DFT results

* AsSeSn (Pnna, orthorhombic): DFT-PBEsol computed band gap 1.1 eV
* C2InSc4Sn (P-6m2, hexagonal): GAM density of states within about 0.2 eV of the Fermi level 0.497 states/eV per atom
* orthorhombic yttrium monosilicide (111)/cubic indium antimonide (110): r2SCAN+rVV10 shortest distance across 2.66 Å, interface dipole -0.59 eV
* Ca2RuSi2 (C2/m, monoclinic), (0 1 0) surface plane, 6.4 Å film: DFT-HSE06 density of states within about 0.2 eV of the Fermi level 0.229 states/eV per atom
* YTi0.125Al0.875O3 (Pnma, orthorhombic), configurationally random alloy: r2SCAN+U mixing energy 9.4 meV/atom, interaction parameter 0.430 eV per shared site, net spin moment 0.03 μB/atom, density 5.33 g/cm³, volume above Vegard's law 0.3 %
* Ca3Lu4O9 (R3, rhombohedral): DFT-r2SCAN largest Pockels coefficient 1.99 pm/V, largest n3r 14.1 pm/V, largest n3r over the permittivity along the field 0.98 pm/V
* Sn3GeO5 (P21), holes: HSE06 + SOC Seebeck coefficient at 600 K (doping 1e+18 per cm³) 571 μV/K, Seebeck coefficient at 600 K (doping 1e+19 per cm³) 374 μV/K, Seebeck coefficient at 600 K (doping 1e+20 per cm³) 192 μV/K, Seebeck coefficient at 600 K (doping 1e+21 per cm³) 66 μV/K
* Fe5Ga2Al (I4/mmm), spins ferromagnetic: DFT-PBEsol formation energy -0.2 eV/atom
* K2AlF5·H2O (Cmcm), Ba on K's site: DFT-HSE06 transition level above valence band (+1/-1) 6.94 eV, transition level below conduction band (+1/-1) 1.42 eV
* Bi2CaO8Ru (P2/m, monoclinic), at 300 K: DFT-r2SCAN lattice thermal conductivity 4.1 W/(m K), isotopically pure lattice thermal conductivity 4.1 W/(m K), lattice thermal conductivity in 100 nm grains 3.2 W/(m K), lattice thermal diffusivity 1.6 mm²/s, isochoric heat capacity 2.51 MJ/(m³ K), heat capacity weighted anharmonic linewidth percent of frequency 4.0
* C6FeN6Sn2 (P-3, trigonal): r2SCAN+rVV10 energy above hull 249 meV/atom, cohesive energy 5.58 eV/atom, density 3.25 g/cm³, formation energy with spin-orbit coupling 0.212 eV/atom
* BaY2Ge3O10 (P21/m): DFT-r2SCAN mean Bader charge (Ba) 1.67 e, mean Bader charge (Y) 2.29 e, mean Bader charge (Ge) 2.46 e, mean Bader charge (O) -1.36 e
* As4Rb2Zn5 (Cmcm, orthorhombic), (1 1 0) surface plane: DFT-r2SCAN surface energy 0.5 J/m2
* HfSn2 (P6222, hexagonal): PBEsol + SOC phonon energy below which half of the resistivity at 77 K lies 11 meV
* La2NiRh3Si4 (P-4m2): DFT-r2SCAN mean Bader basin volume (La) 19.9 Å³, mean Bader basin volume (Ni) 14.5 Å³, mean Bader basin volume (Rh) 20.4 Å³, mean Bader basin volume (Si) 14.5 Å³
* Br4KLiSr (P21/m, monoclinic): r2SCAN+rVV10 hole mass (along b) 0.46 m_e, hole mass (at 5° from the normal to the bc plane) 6.6 m_e, hole mass (at 5° from c) 11 m_e
* Al2CuP5Sn2 (C2, monoclinic): DFT-r2SCAN computed least direct gap 0.92 eV
* O6RhSbSr (P312, trigonal): DFT-r2SCAN net magnetic moment 0.0 μB/atom
* Se10Sn3Ti2 (C2/m, monoclinic), nanosheet, 1 layer: HSE06+D3(BJ) computed band gap 0.0 eV
* V3Mn5Co3Zn (P3m1): DFT-PBEsol net magnetic moment 0.1 μB/atom
* AgKSe (P63/mmc, hexagonal): r2SCAN+rVV10 shifted to the HSE06 gap refractive index at 589 nm (across c) 2.77, refractive index at 589 nm (along c) 2.15
* Cl5I2K2Pu2 (I4/mmm, tetragonal): r2SCAN+rVV10 volume 40 Å³/atom
* B10Na2O17Tl2 (C2/c, monoclinic): DFT-HSE06 computed band gap 5.7 eV
* P21/m ZrS3(001) on Ia-3 Dy2O3(110): r2SCAN+rVV10 with HSE06 band edges (remark: 4f levels left out) valence offset (film less substrate) -0.78 eV, conduction offset (film less substrate) -4.30 eV
* Ca2PtGa (R3m): r2SCAN+rVV10 shear modulus 12.6 GPa, Young's modulus 33.6 GPa, Poisson ratio 0.33, density 5.02 g/cm³, hydrostatic bulk modulus 23.4 GPa, universal anisotropy index 2.7
* Cd3SiO5 (tricadmium silicate) (P4/nmm, tetragonal), phosphorus dopant on a silicon site (P_Si): DD-RSH-CAM transition level above valence band (+1/0) 3.71 eV, transition level below conduction band (+1/0) 0.02 eV
* Ir5Ni (Pm, monoclinic), at 4 GPa: MACE-MPA-0 (machine-learned potential) volume 14 Å³/atom
* hexagonal samarium (0001)/tetragonal Ca2ZnN2 (110): r2SCAN+rVV10 shortest distance across 2.20 Å, interface dipole 0.56 eV
* ScIn3S6 (P21/m): DFT-r2SCAN volume 21 Å³/atom
* WMo5 (C2/m): DFT-r2SCAN formation energy 0.0 eV/atom
* orthorhombic perovskite strontium zirconate (Pnma, orthorhombic): the RPA on the volume (on r2SCAN's orbitals) volume by the RPA 13.79 Å³ per atom; vs experiment: volume 13.79 Å³/atom (diffraction)
* CsKPo (P4/nmm): r2SCAN shifted to the HSE06 gap + SOC computed onset above band gap 0.22 eV, onset of direct absorption at 10 per μm 2.87 eV, direct absorption at 589 nm 3.5 per μm, efficiency of an ideal solar cell 0.5 μm thick by direct absorption 23.2 %